Calculated properties

At the DFT-r2SCAN level, SrTcO3 (Pnma) shows a volume per atom of 12 Å^3/atom.
At the HSEsol level, cubic Cs<sub>16</sub>Ag<sub>8</sub>BiSc<sub>7</sub>Br<sub>48</sub> (Fm-3m) shows a volume per atom of 33 Å^3/atom.
At the r2SCAN+rVV10 level, BiGeSbO5 (Cc) shows a volume per atom of 14 Å^3/atom.
According to SevenNet-0 (machine-learned potential), orthorhombic PtGe<sub>3</sub>Ni<sub>2</sub>Si<sub>3</sub> (Amm2) (under 12 GPa) has a volume per atom of 14 Å^3/atom.
Experiment gives Li3AlH6 (R-3) a volume of 8.94 Å³/atom (diffraction). According to DFT-r2SCAN, rhombohedral Li<sub>3</sub>AlH<sub>6</sub> (R-3) has a volume per atom of 9 Å^3/atom.
At the DFT-r2SCAN level, TaNi2P2 (P-3m1) shows a volume per atom of 13 Å^3/atom.
When SrCrF4 (I4/mcm) is measured, the volume is 14.64 Å³/atom (diffraction). According to r2SCAN+U, monoclinic SrCrF<sub>4</sub> (C2/c) has a volume per atom of 15 Å^3/atom.
In the lab, Li2SO4 (P21/c) shows a volume of 11.70 Å³/atom (diffraction). According to DFT-r2SCAN, β-Li<sub>2</sub>SO<sub>4</sub> (P2<sub>1</sub>/c) has a volume per atom of 12 Å^3/atom.
Experiment gives CoSb2O6 (P42/mnm) a volume of 11.14 Å³/atom (diffraction). At the vdW-DF-cx level, trirutile CoSb<sub>2</sub>O<sub>6</sub> shows a volume per atom of 11 Å^3/atom.
In experiments on unstrained Cu2CdSnSe4 (I-42m), the volume is 24.26 Å³/atom (diffraction). According to DFT-r2SCAN, stannite Cu<sub>2</sub>CdSnSe<sub>4</sub> (-1% [100] uniaxial strain) has a volume per atom of 25 Å^3/atom.
At the DFT-r2SCAN level, tetragonal KRh<sub>2</sub>SbAs (I4mm) shows a volume per atom of 23 Å^3/atom.
According to DFT-r2SCAN, rhombohedral TaTiAl<sub>10</sub> (R-3) (-0.5% biaxial strain parallel to (11-20)) has a volume per atom of 16 Å^3/atom.
Measurements on Th2S3 (Pnma) find a volume of 23.61 Å³/atom (diffraction). At the revTPSS level, orthorhombic Th<sub>2</sub>S<sub>3</sub> (Pnma) shows a volume per atom of 23 Å^3/atom.
At the MS-PBEl level, rhombohedral CaHgBr<sub>2</sub> (R-3m) (remark: doubtful: it relaxed to a cell whose proportions differ from the given one's by over 8%) shows a volume per atom of 52 Å^3/atom.
According to r2SCAN+rVV10, monoclinic BiI<sub>2</sub>Br (C2/m) has a volume per atom of 41 Å^3/atom.
According to r2SCAN+U, trigonal NaNiScF<sub>6</sub> (P-31c) has a volume per atom of 13 Å^3/atom.
According to r2SCAN-L, orthorhombic In<sub>3</sub>Ga<sub>2</sub>P<sub>4</sub>As (Imm2) (-1% biaxial strain parallel to (001)) has a volume per atom of 24 Å^3/atom.
According to MACE-MPA-0 (machine-learned potential), rhombohedral ordered Mg<sub>0.6</sub>Zn<sub>0.4</sub>Se (R-3m) has a volume per atom of 20 Å^3/atom.
According to DFT-PBEsol, Ba3SrGa4Si4 (P-6m2) (-2.25% uniaxial strain along [0001]) has a volume per atom of 25 Å^3/atom.
At the r2SCAN+SOC level, Y2BiSbS6 (Pm) shows a volume per atom of 24 Å^3/atom.
According to r2SCAN+rVV10, monoclinic TaPNCl<sub>7</sub> (P2<sub>1</sub>/c) has a volume per atom of 25 Å^3/atom.
According to DFT-r2SCAN, GaZr6N4 (Cmcm) has a volume per atom of 14 Å^3/atom.
According to DFT-r2SCAN, Rh5CuGa6 (Immm) has a volume per atom of 14 Å^3/atom.
According to DFT-PBEsol, Ta2Cu (P21/m) has a volume per atom of 16 Å^3/atom.